First-principles data

Q: What does r²SCAN give for Ba2ScBiO6 in R-3 (remark: doubtful)?
A: The V/N is 15 A^3/atom.

Q: What does r²SCAN give for A15 Zr3Au in Pm-3n?
A: The V/N is 21 A^3/atom.
In experiments on it, the volume is 20.64 Å³/atom (diffraction).

Task: estimate the GGA-PBEsol result for CoSi in C2/m.
Answer: V/N 12 A^3/atom

Q: What does r²SCAN give for MgNi6Si6 in P6/mmm?
A: The V/N is 12 A^3/atom.

Task: estimate the r²SCAN result for Be2Pt in I4/mmm.
Answer: V/N 10 A^3/atom

Q: What does TM give for CdPbSSe in P3m1?
A: The V/N is 28 A^3/atom.

Task: estimate the r²SCAN result for La2Pd3Si4Zn in P-4m2.
Answer: V/N 18 A^3/atom

Q: What does optB86b-vdW give for SrCaSn2S4 in P2/m?
A: The V/N is 25 A^3/atom.

Q: What does r²SCAN+rVV10 give for Ba2Po3 in P-1?
A: The V/N is 44 A^3/atom.

Task: estimate the r²SCAN result for Ti2V2Mo3 in C2/m.
Answer: V/N 15 A^3/atom

Q: What does r²SCAN+D3(BJ) give for N2Y3 in R-3m?
A: The V/N is 18 A^3/atom.

Task: estimate the vdW-DF2 result for GeLi2Zn in F-43m.
Answer: V/N 16 A^3/atom
In the lab, it shows a volume of 14.28 Å³/atom (diffraction).